HSE06 hybrid DFT gives SSe$_2$Sr$_3$(010) in Immm (top layer SSe2Sr3, then SSe2Sr3, from the bulk band edges) a conduction band minimum below the vacuum level of 1.92 eV.
r2SCAN meta-GGA gives La3Ru2In2 in Pnma a plasma energy of 1.78 eV, a root-mean-square Fermi velocity of 2.42 ×10⁵ m/s, a resistivity–mean free path product (ρλ) of 40.0 ×10⁻¹⁶ Ω m², a minimum plasma frequency of 1.15 eV, a maximum plasma frequency of 2.44 eV and a product of bulk resistivity and mean free path (ρ$_{0λ}$) along the optimal axis of 22.9 ×10⁻¹⁶ Ω m².
GGA-PBEsol predicts that neutral antisite Ir on the Co sublattice (Ir$_{Co}$) (site 2 of 2) in Co$_6$IrNi in P$\bar{6}$m2 (24-atom cell) has an average outward breathing displacement of the defect's nearest neighbours of 0.030 Å and a largest displacement of a host atom of 0.042 Å.
r2SCAN+U shifted to the HSE06 gap gives BiMn2O5 in Pbam a n$_a$(589 nm) of 2.62, an index of refraction along b at a wavelength of 589 nm of 2.76 and a n$_c$(589 nm) of 2.81.
r2SCAN meta-GGA gives willemite-II trisilicon tetranitride(332) in I$\bar{4}$3d a γ$_{surf}$ of 2.99 J m-2. In the lab, Si3N4 (phase not stated) shows a mean surface energy of 1.8 J/m² (powder, clean, not oxidised).
r2SCAN+rVV10 predicts that C2/c Ta2O5(100) on Cmc21 Zn2PN3(100) has a work of separation per unit area of 1.94 J m-2, a shortest interfacial contact distance of 2.01 Å and an interface dipole of 1.34 eV.
optB86b-vdW gives Al$_2$Ti in Cmmm (+1.5% biaxial strain in the (100) plane) a computed energy band gap of 0.00 eV.
r2SCAN meta-GGA predicts that Cs$_2$H$_6$InNa in Fm$\bar{3}$m has an E above hull of 3 meV/atom, an atomization energy per atom of 2.10 eV per atom and a density of 3.92 g/cm³.
r2SCAN meta-GGA gives zirconium disilicide in Pnma a plasma frequency along the a axis of 2.6 eV, a Drude plasma frequency along b of 2.5 eV and a plasma frequency ω$_p$ along c of 2.1 eV.
r2SCAN meta-GGA gives FeMn$_8$Nb$_3$ in P3m1 a maximum sphere-projected spin moment of 3.12 μ_B.
r2SCAN+rVV10 predicts that Bi$_4$Ca$_2$HfSc in P2/m has a mean Bader atomic volume of calcium of 15.2 Å3, a mean Bader atomic volume of scandium of 12.9 Å3, a mean Bader atomic volume of hafnium of 17.3 Å3 and a mean Bader atomic volume of bismuth of 44.1 Å3.
r2SCAN meta-GGA predicts that zinc titanium nitride in P3m1 (remark: signs depend on the cell's orientation) has a r$_{51}$^el of 0.84 pm/V, a r$_{22}$^el of -0.59 pm/V, a r$_{13}$^el of 0.62 pm/V and a r$_{33}$^el of -1.81 pm/V.
r2SCAN with HSE06's shift gives non-crystalline Ge$_{29}$Se$_{23}$Si$_{21}$Te$_{27}$ (remark: a learned potential made the glass; this method failed a lab check: Tauc gap, between like materials) a computed E$_g$ (Tauc) of 0.898 eV.
r2SCAN meta-GGA predicts that L21 InPd$_2$Zr has an energy relative to the most stable decomposition products of -28 meV/atom and an electronic density of states at the Fermi level N(E$_F$) of 0.65 per eV per atom.
r2SCAN+rVV10 gives the Bi$_2$GeTe$_4$(0001)/InP(111)A interface, fit 2 a work of separation per unit area of 0.390 J m-2, a shortest interfacial contact distance of 3.19 Å and an interface dipole of -0.382 eV.
r2SCAN with HSE06 band edges predicts that a substitutional Eu impurity at the Ca site (Eu$_{Ca}$) in clinopyroxene CaGe$_2$MgO$_6$ has an E$_{ZPL}$ (hole capture, initial charge 0) of 3.24 eV, an E$_{rel}$ (h⁺ capture at q = 0) of 0.76 eV, a mean phonon energy of the q → q + 1 hole-capture transition with q = 0 of 56 meV, a lower limit on the Huang–Rhys factor for hole capture by a center of charge 0 of 13.6, a classical energy barrier for hole capture by multiphonon emission at charge 0 of 2.04 eV and an emission peak energy for radiative hole capture in charge state 0 of 2.49 eV.
r2SCAN+rVV10 predicts that Cs2Ag2VTe4 in C222 has a number of electrons in occupied 5s states per Te atom of 1.8, a tellurium 5s band centre (filled states only, Fermi level at zero) of -11.20 eV, a number of electrons in occupied 5p states per Te atom of 4.8 and a tellurium 5p band centre (filled states only, Fermi level at zero) of -2.49 eV.
DD-RSH-CAM predicts that a substitutional F impurity at the S site (F$_{S}$) in beta-germanium disulphide (site 4e at 0.22 0.04 0.38) (remark: further charges may be stable) has a trap level E$_t$ − E$_v$ (1+/1-) of 2.60 eV and a trap depth E$_c$ − E$_t$ (1+/1-) of 1.79 eV.
r2SCAN meta-GGA predicts that Bi$_2$O$_4$Pt in P4/ncc has a computed energy band gap of 0.00 eV.
r2SCAN+rVV10 predicts that La3Sb2Se in P-3m1 has a La-5d N(E$_F$) per eV per La atom of 0.49, a La-4f N(E$_F$) per eV per La atom of 0.088, a Sb-5s N(E$_F$) per eV per Sb atom of 0.002, a Sb-5p N(E$_F$) per eV per Sb atom of 0.086 and a Se-4p N(E$_F$) per eV per Se atom of 0.044.
r2SCAN+U predicts that CrMgO$_7$P$_2$ in P$\bar{1}$ has a mean Bader atomic volume of magnesium of 4.8 Å3, a mean Bader atomic volume of chromium of 11.5 Å3, a mean Bader atomic volume of phosphorus of 2.7 Å3 and a mean Bader atomic volume of oxygen of 14.2 Å3.
r2SCAN meta-GGA gives Ag$_2$O$_4$Ru in C2/m a shortest Ru–O distance of 1.82 Å and a shortest Ag–O distance of 2.11 Å.
LAK gives Cu$_2$La in P6/mmm an a of 4.405 Å and a c-axis length of 3.941 Å. In experiments on it, a = 4.345, c = 3.819 Å (diffraction).
r2SCAN+rVV10 gives amorphous Nb51Ta49 oxide (remark: a learned potential made the glass; this method failed its lab check; its conductivities tend to be low) an Allen–Feldman thermal conductivity κ$_{AF}$ at T = 100 K of 0.362 W m⁻¹ K⁻¹, an Allen–Feldman thermal conductivity κ$_{AF}$ at T = 150 K of 0.489 W m⁻¹ K⁻¹, an Allen–Feldman thermal conductivity κ$_{AF}$ at T = 200 K of 0.578 W m⁻¹ K⁻¹, an Allen–Feldman thermal conductivity κ$_{AF}$ at T = 250 K of 0.642 W m⁻¹ K⁻¹, an Allen–Feldman thermal conductivity κ$_{AF}$ at T = 400 K of 0.750 W m⁻¹ K⁻¹ and an Allen–Feldman thermal conductivity κ$_{AF}$ at T = 500 K of 0.785 W m⁻¹ K⁻¹.
r2SCAN meta-GGA predicts that a-Al$_7$Cu$_{37}$Zr$_{56}$ (remark: a learned potential made the glass) has a density of 6.913 g/cm³, a mean coordination number ⟨r⟩ of 12.257, a bond length (mean) of 2.967 Å and an E$_{form}$ of -0.083 eV per atom.
r2SCAN meta-GGA predicts that AuCaGe$_2$Pd in I$\bar{4}$m2 has a number of electrons in occupied 4p states per Ge atom of 3.2 and a germanium 4p band centre (filled states only, Fermi level at zero) of -3.45 eV.
r2SCAN meta-GGA gives AgFe$_3$N in Pm$\bar{3}$m a Re ε$_r$ at 633 nm wavelength of 2.4 and an ε$_2$ at 633 nm of 20.
r2SCAN+rVV10 predicts that non-crystalline As$_{50}$Se$_{34}$Te$_{16}$ (remark: a learned potential made the glass; this method failed its lab check; its conductivities tend to be low) has an Allen–Feldman thermal conductivity κ$_{AF}$ at T = 100 K of 0.130 W m⁻¹ K⁻¹, an Allen–Feldman thermal conductivity κ$_{AF}$ at T = 150 K of 0.137 W m⁻¹ K⁻¹, an Allen–Feldman thermal conductivity κ$_{AF}$ at T = 200 K of 0.140 W m⁻¹ K⁻¹, an Allen–Feldman thermal conductivity κ$_{AF}$ at T = 250 K of 0.142 W m⁻¹ K⁻¹, an Allen–Feldman thermal conductivity κ$_{AF}$ at T = 400 K of 0.143 W m⁻¹ K⁻¹ and an Allen–Feldman thermal conductivity κ$_{AF}$ at T = 500 K of 0.144 W m⁻¹ K⁻¹.
PBEsol+DMFT predicts that Au$_3$Nb in P6$_3$/mmc has a largest long-lived d-shell local moment in the paramagnetic state of 0.490 μ_B, a highest instantaneous on-site magnetic moment of the d electrons of 1.872 μ_B and a quasiparticle mass enhancement of 1.283.
r2SCAN meta-GGA gives scandium trihydroxide in R$\bar{3}$ a mean Bader atomic volume of scandium of 8.5 Å3, a mean Bader atomic volume of oxygen of 15.4 Å3 and a mean Bader atomic volume of hydrogen of 1.7 Å3.
PET-OMAD-S (machine-learned potential) gives indium orthoniobate in C2/m a bulk modulus B of 155 GPa. Measurements on InNbO4 (wolframite, P2/c) find a bulk modulus of 179 GPa.
a dielectric-dependent hybrid with spin–orbit coupling gives the La$_x$Bi$_{1-x}$ScO$_3$ (x = 0.5)/LaAl$_x$Lu$_{1-x}$O$_3$ (x = 0.5) interface, pseudomorphic on Sr$_{0.5}$Pb$_{0.5}$TiO$_3$(001) (remark: this method failed a lab check: barrier for electrons) a conduction-band offset (second layer minus the first layer) of 2.228 eV.